Simulation summary

We ran LDA on Sn₆SiO₈ (F4̄3m) and found that its volume per atom is 17.6 Å³/atom. Experimentally, Sn6SiO8 (P63mc) has a volume of 18.77 Å³/atom (diffraction).

When Sc₂SnO₂ (I4/mmm) is calculated with r2SCAN, the volume per atom is 17.1 Å³/atom.

We ran r2SCAN on filled skutterudite ThFe₄P₁₂ and found that its volume per atom is 13.9 Å³/atom. In the lab, it shows a volume of 13.96 Å³/atom (diffraction).

We ran PBEsol on BaMoSe₃ (P6₃/mmc) and found that its volume per atom is 24.8 Å³/atom.